Computed values

Within MS2, ceria (CeO₂) (Fm3̄m, cubic) (at 6 GPa) is found to have a cell volume per atom of 12.8 Å³ per atom. As measured, CeO2 (Fm-3m) at ambient pressure has a volume of 13.18 Å³/atom (298 K, diffraction).
Within r2SCAN+rVV10, HfAsTe (Immm, orthorhombic) is found to have a cell volume per atom of 22.2 Å³ per atom.
Within PET-OMat-S (machine-learned potential), AlBAs₂ (R3m, rhombohedral) is found to have a cell volume per atom of 18.7 Å³ per atom.
ferroelectric α-ZnK₂Br₄ was studied in HSEsol, where its cell volume per atom equals 34.4 Å³ per atom. Experimentally, it has a volume of 32.63 Å³/atom (144 K, diffraction).
Within r2SCAN+rVV10, Bi₂Tl₂Ba (P6₃/mmc, hexagonal) is found to have a cell volume per atom of 39.4 Å³ per atom.
SnAuMgLi (F4̄3m, cubic) was studied in r²SCAN, where its cell volume per atom equals 18.2 Å³ per atom. Experimentally, SnAuMgLi (F-43m) has a volume of 16.89 Å³/atom (diffraction).
PdSr₂O₃ (Immm, orthorhombic) was studied in SevenNet-l3i5 (machine-learned potential), where its cell volume per atom equals 15.6 Å³ per atom. As measured, it has a volume of 15.10 Å³/atom (diffraction).
Within PBEsol, AlBN₂ (R3m, rhombohedral) (+1% uniaxial strain along [0001]) is found to have a cell volume per atom of 8.3 Å³ per atom.
Within LDA, cristobalite-type BPO4 (I-4) is found to have a cell volume per atom of 10.1 Å³ per atom. As measured, BPO4 (I-4) has a volume of 10.38 Å³/atom (diffraction).
SnSi3 (P3m1) was studied in PBEsol, where its cell volume per atom equals 23.2 Å³ per atom.
Within PET-OMAD-S (machine-learned potential), rutile-type OsO₂ is found to have a cell volume per atom of 10.5 Å³ per atom. As measured, it has a volume of 10.75 Å³/atom (diffraction).
Within PBEsol, defect chalcopyrite Ga₂CdTe₄ (I4̄, tetragonal) is found to have a cell volume per atom of 31.4 Å³ per atom. When it is measured, the volume is 31.32 Å³/atom (diffraction).
Within PBEsol, AlB2-type TaB₂ (P6/mmm, hexagonal) is found to have a cell volume per atom of 9.1 Å³ per atom. In experiments on it, the volume is 8.81 Å³/atom (diffraction).
Within PBEsol, zinc-blende ZnTe is found to have a cell volume per atom of 28.0 Å³ per atom. Experiment gives ZnTe (F-43m) a volume of 28.08 Å³/atom (diffraction).
PdHfSi (Pnma, orthorhombic) was studied in LDA, where its cell volume per atom equals 15.4 Å³ per atom. In experiments on it, the volume is 16.05 Å³/atom (diffraction).
Within rSCAN, Al₂InP₂Sb (I4̄m2, tetragonal) is found to have a cell volume per atom of 24.9 Å³ per atom.
Within PBEsol, Nb (Im-3m) (at 3 GPa) is found to have a cell volume per atom of 17.3 Å³ per atom. As measured, Nb (Im-3m) at ambient pressure has a volume of 18.07 Å³/atom (diffraction).
Within rev-vdW-DF2, monoclinic WO₂ is found to have a cell volume per atom of 11.2 Å³ per atom. In the lab, it shows a volume of 11.09 Å³/atom (diffraction).
InAl2N3 (P3m1) was studied in PET-OMAD-S (machine-learned potential), where its cell volume per atom equals 12.1 Å³ per atom.
Ir₃LaB₂ (P6/mmm, hexagonal) was studied in r²SCAN, where its cell volume per atom equals 13.9 Å³ per atom. Experimentally, it has a volume of 13.82 Å³/atom (diffraction).
BiHg₆Pd₂Pr (I4/mmm, tetragonal) was studied in r2SCAN+rVV10, where its cell volume per atom equals 23.6 Å³ per atom.
zinc-blende CdSe (F-43m) (-0.5% biaxial strain in the (001) plane) was studied in bond-order (force field), where its cell volume per atom equals 27.5 Å³ per atom. As measured, unstrained CdSe (P63mc) has a volume of 28.05 Å³/atom (diffraction).
rock-salt CaSe (Fm3̄m, cubic) was studied in PBEsol, where its cell volume per atom equals 25.4 Å³ per atom.
Within r²SCAN, GaLaN₂ (I4̄2d, tetragonal) is found to have a cell volume per atom of 14.5 Å³ per atom.